Calculated properties

B8 MgTe(20-23) slab; r²SCAN; surface energy γ 0.43 J/m2
Tm2Ru2O7 (Fd-3m); r²SCAN (remark: 4f levels left out); E_above_hull 0.0 meV/atom; volumetric mass density 8.54 g/cc; μ_net without 4f moments 0.00 μB per formula unit
monoclinic RhF5 (C2/c); r2SCAN+rVV10; average volume of rhodium atoms by Bader partitioning 9.6 Å^3; average volume of fluorine atoms by Bader partitioning 12.9 Å^3
tetragonal CoPd5As (P4/mmm); r²SCAN; formation energy per atom -0.22 eV per atom
monoclinic Lu2Co3Si5 (C2/c); r²SCAN; DOS at the Fermi level 0.30 per eV per atom
rhombohedral SnGeO3 (R-3); r2SCAN+rVV10; lowest zone-center optical phonon frequency (negative if imaginary) 119.4 cm⁻¹
orthorhombic Tl3WBr8 (Cmc21); r2SCAN+U+rVV10; minimum W–Br interatomic distance 2.52 Å; minimum Tl–Br interatomic distance 2.88 Å
BiO(NO3) (Pcca), Cl on O's site, site 4c at 0 0.51 0.25, in equilibrium with the phases into which the crystal would decompose; r2SCAN+rVV10 with HSE06 band edges (remark: further charges may be stable); E_form (EF at midgap) 3.02 eV
monoclinic Sr2MnV2O8(OH) (P21); r2SCAN+U; mean atoms-in-molecules (AIM) charge on Sr 1.69 e; mean atoms-in-molecules (AIM) charge on Mn 1.89 e; mean atoms-in-molecules (AIM) charge on V 2.26 e; mean atoms-in-molecules (AIM) charge on O -1.16 e; mean atoms-in-molecules (AIM) charge on H 0.65 e
hexagonal LaAu2In (P63/mmc); r²SCAN; In 5s PDOS per atom integrated over occupied states 1.3; In 5s-band center vs. EF (occupied states) -5.71 eV; In 5p PDOS per atom integrated over occupied states 2.2; In 5p-band center vs. EF (occupied states) -2.64 eV
cubic HoN (Fm-3m), r2SCAN-optimized structure; B3LYP (remark: 4f levels left out); calculated minimum vertical gap between the valence and conduction bands 1.79 eV [experimental value: HoN (Fm-3m): smallest direct gap = 1.48 eV (film, optical spectroscopy)]
tetragonal NdZnSbO (P4/nmm), electrons; r2SCAN+SOC (remark: The undoped crystal's own electrons and holes change the coefficient by 10 μV/K or more up to 10¹⁹ per cm³ at 600 K and up to 10¹⁹ at 900 K, and the second set's often at heavier doping and lower temperature too. Those values hang on the gap, and on giving electrons and holes the same relaxation time. r2SCAN usually makes a gap too narrow. In the DFT code and without spin-orbit coupling, HSE06 gives these bands a gap of 0.83 eV); highest power factor normalised by the relaxation time at room temperature 5.4 ×10¹⁰ W/(m K² s); highest power factor normalised by the relaxation time at 600 K 18 ×10¹⁰ W/(m K² s); highest power factor normalised by the relaxation time at 900 K 38 ×10¹⁰ W/(m K² s)
inverse perovskite Ti3InN; r²SCAN; √⟨u²⟩ per Cartesian component for Ti at 0 K 0.044 Å; √⟨u²⟩ per Cartesian component for In at 0 K 0.035 Å; √⟨u²⟩ per Cartesian component for N at 0 K 0.054 Å
triclinic C8H6I4 (P-1); HSE06+D3(BJ) (remark: doubtful); conduction-band effective mass 5.70 mₑ
Ti4WCu3 (P4/mmm), -4.5% biaxial strain in the (100) plane, other dimensions held; EAM (force field); E_strain 59.65 meV/atom; mean in-plane stress σ∥ (positive = tensile) -15.27 GPa
orthorhombic Ca2GaBi2 (Cmc21); r2SCAN+rVV10; abs. cross section per particle volume (small sphere in water, 400–700 nm) 10 μm²/μm³; abs. cross section per particle volume (small sphere in water, 700–1350 nm) 4.1 μm²/μm³
cubic Mg3HgTe4 (P-43m), at 2 gigapascals; B1WC; calculated minimum direct band gap 2.133 eV
monoclinic Na2CN2(20-1) slab (C2/m), terminated by N over Na, from the bulk band edges; HSE06; surface ionization energy 5.09 eV
orthorhombic Tl2Ba2CuO6 (Cmce); r²SCAN; magnitude of ms(Cu) with SOC 0.44 μ_B
monoclinic Sc6RuZn3 (P21/m); r²SCAN; average volume of scandium atoms by Bader partitioning 12.9 Å^3; average volume of ruthenium atoms by Bader partitioning 32.3 Å^3; average volume of zinc atoms by Bader partitioning 27.4 Å^3
monoclinic RbCaMnCl5 (C2/c); r2SCAN+U+rVV10; electric field gradient (EFG) Vzz at rubidium nuclei 4.50 ×10²¹ V/m²; (Vxx − Vyy)/Vzz at the Rb site 0.03; magnitude of the Rb quadrupole coupling constant 14.5 MHz; highest ν_NQR(Rb) 7.27 MHz; electric field gradient (EFG) Vzz at calcium nuclei -2.89 ×10²¹ V/m²; (Vxx − Vyy)/Vzz at the Ca site 0.15
monoclinic Cu2HgSnSe2S2 (C2); r²SCAN; formation energy per atom -0.36 eV per atom
monoclinic Hf4Ta2C3As3 (C2/c); r²SCAN; As 4s-band center vs. EF (occupied states) -11.40 eV; As 4p PDOS per atom integrated over occupied states 3.7; As 4p-band center vs. EF (occupied states) -3.38 eV
MgCd2HgSeTe3 (Cm); HSE06; lowest zone-center optical phonon frequency (negative if imaginary) 27.50 cm⁻¹
Ti3Pt (Pm-3m); RPA@r2SCAN; formation energy per atom -0.49 eV per atom
orthorhombic MnGa2TeO8 (Cmmm); r2SCAN+U; E_above_hull 32 meV/atom; volumetric mass density 6.10 g/cc; spin-orbit-corrected formation energy per atom -1.751 eV per atom
orthorhombic RuCuAl2 (Cmme); r²SCAN; distance between nearest aluminum atoms 2.54 Å; distance between nearest copper atoms 2.54 Å; minimum Ru–Al interatomic distance 2.54 Å
cubic LiScNiSn (F-43m); PBEsol; incompressibility 101 GPa
cubic CuI (110) on top of monoclinic ZrSe3 (001); r2SCAN+rVV10; W_sep 0.14 J/m2; minimum distance across the interface d_min 2.47 Å; dipole potential step across the interface 0.41 eV
orthorhombic La5AgTi2O7S5 (Pnma); r²SCAN; electric field gradient (EFG) Vzz at silver nuclei -4.33 ×10²¹ V/m²; (Vxx − Vyy)/Vzz at the Ag site 0.89
Cr2InGaO8 (Imm2); r2SCAN+rVV10; magnetic moment per atom 0.17 μB per atom
cubic Ba2LaCoO6 (Fm-3m), biaxially strained by +2% in the (001) plane, cell otherwise fixed; vdW-DF2; density of electronic states g(E) within roughly 0.2 eV on either side of the Fermi level 0.583 states/eV per atom; electron spin polarization in an energy window around EF -99.54 %; maximum atom-resolved spin moment 1.288 μ_B